How well do first-principles methods describe NaNCO (R3m)?

Entropy at 300 K
- calculated, PBEsol: 95.44 J/(K mol NaNCO)
- expt.: 96.64 J/(mol K) (standard entropy, 298.15 K, critically evaluated thermochemical data)

Lattice constant a
- calculated, r2SCAN: 3.561 Å
- calculated, HSE06: 3.647 Å
- calculated, LDA: 3.462 Å
- calculated, PBE: 3.682 Å
- calculated, PBEsol: 3.608 Å
- expt.: 3.576 Å

Heat capacity at 300 K
- calculated, PBEsol: 75.56 J/(K mol NaNCO)
- expt.: 86.6 J/(mol K) (heat capacity, 298 K)